{"compound": "hexagonal Ag3O", "space_group": "P6_3/m", "method": "r2SCAN meta-GGA", "net moment [μB per atom]": 0.00}
{"compound": "orthorhombic Rb2AgNbS4", "space_group": "Fddd", "method": "r2SCAN+rVV10", "net moment [μB per atom]": 0.00}
{"compound": "Na2Cr2CP2", "space_group": "I4/mmm", "method": "r2SCAN+rVV10", "shear modulus [GPa]": 44.3, "Young's modulus [GPa]": 111}
{"compound": "SrPd2As2", "space_group": "I4/mmm", "method": "r2SCAN meta-GGA", "width of the clear window above the lowest plasmon [eV]": 0.00, "width of the hyperbolic range of photon energy [eV]": 0.00, "chroma C*": 6, "lightness L*": 74, "redness a*": 6, "yellowness b*": 1}
{"compound": "NbSiAs", "space_group": "P4/nmm", "system": "-1% biaxial strain in the (001) plane", "method": "DFT (PBEsol)", "remark": "doubtful", "resistivity from phonons at 300 K (in the basal plane) [μΩ cm]": 30.63, "resistivity from phonons at 300 K (along c) [μΩ cm]": 51.35, "electron-phonon coupling constant λ": 0.160, "electrons' mean free path at 300 K [nm]": 16.53, "expt.": "unstrained NbSiAs (P4/nmm): resistivity 410 μΩ cm (300 K)"}
{"compound": "Rb", "space_group": "Im-3m", "method": "PET-MAD-S 1.6 (machine-learned potential)", "elastic constant C11 [GPa]": 2.56, "elastic constant C12 [GPa]": 2.59, "elastic constant C44 [GPa]": 1.90, "expt.": "C11 3.42 GPa (6 K), C12 2.44 GPa (single crystal, 298 K), C44 1.7 GPa (bcc, 298 K)"}
{"compound": "PdTe2", "space_group": "P-3m1", "method": "r2SCAN+rVV10", "width of the hyperbolic range of photon energy [eV]": 0.00, "chroma C*": 3, "lightness L*": 91, "redness a*": -1, "yellowness b*": 3, "least plasma energy over polarisations [eV]": 5.29}
{"compound": "YAlN2", "space_group": "P3m1", "system": "-3% biaxial strain in the (0001) plane", "method": "r2SCAN meta-GGA", "calculated smallest direct gap [eV]": 3.000}
{"compound": "4H-Ag", "space_group": "P63/mmc", "system": "started as P63/mmc", "method": "DFT (PBEsol)", "bulk modulus [GPa]": 118, "expt.": "Ag (Fm-3m): bulk modulus 104 GPa (single crystal, 300 K, ultrasonic pulse-echo)"}
{"compound": "LiMgTa4O12", "space_group": "Cmmm", "system": "(010) surface", "method": "r2SCAN meta-GGA", "work function [eV]": 8.14}
{"compound": "tetragonal Ni2PdAl2", "space_group": "I4/mmm", "method": "r2SCAN meta-GGA", "calculated band gap [eV]": 0.00}
{"compound": "rock-salt YN", "method": "TASK", "calculated excess of the least direct gap over the band gap in TASK [eV]": 0.42}
{"compound": "2H-SiC", "space_group": "P6_3mc", "system": "+1.5% equibiaxial strain in (10-10)", "method": "PET-OMAD-S (machine-learned potential)", "volume [Å³ per atom]": 10.6, "expt.": "unstrained SiC (P63mc): volume 10.34 Å³/atom (diffraction)"}
{"compound": "tetragonal WSiC2", "space_group": "P-4m2", "method": "DFT (PBEsol)", "bulk modulus [GPa]": 222}
{"compound": "orthorhombic IrGe", "space_group": "Pnma", "system": "spin-unpolarized", "method": "r2SCAN meta-GGA", "energy of formation [eV per atom]": -0.34, "expt.": "IrGe (Pnma): formation enthalpy -66.21 kJ/mol, or -0.3431 eV/atom (direct synthesis calorimetry)"}
{"compound": "orthorhombic Lu2Au2Al", "space_group": "Immm", "method": "r2SCAN meta-GGA", "density [g/cm³]": 12.05, "cohesive energy [eV/atom]": 4.56, "states at Fermi level [per eV per atom]": 0.742}
{"compound": "tetragonal InGa2Sb3", "space_group": "I-4m2", "method": "PET-OMAD-S (machine-learned potential)", "remark": "without LO-TO splitting", "top optical phonon [cm⁻¹]": 206}
{"compound": "monoclinic LiMg2AlTe4", "space_group": "Pc", "method": "HSE06 hybrid DFT", "calculated band gap [eV]": 3.07}
{"compound": "hexagonal Zr2CuAl3", "space_group": "P6_3/mmc", "method": "r2SCAN meta-GGA", "volume [Å³ per atom]": 16.9}
{"compound": "cubic Ba2CrOsO6", "space_group": "Fm-3m", "method": "DFT (PBE)", "calculated least direct gap [eV]": 0.74}
{"compound": "monoclinic CoAgCu", "space_group": "P2_1/m", "method": "DFT (PBE)", "net moment [μB per atom]": 0.55}
{"compound": "LaPdO2Cl", "space_group": "Pnma", "method": "r2SCAN meta-GGA", "energy of formation [eV per atom]": -2.00}
{"compound": "orthorhombic SrNiSi", "space_group": "Pnma", "method": "r2SCAN meta-GGA", "energy of formation [eV per atom]": -0.48}
{"compound": "W2Al3", "space_group": "I4/mmm", "method": "DFT (PBEsol)", "remark": "without LO-TO splitting", "top optical phonon [cm⁻¹]": 356}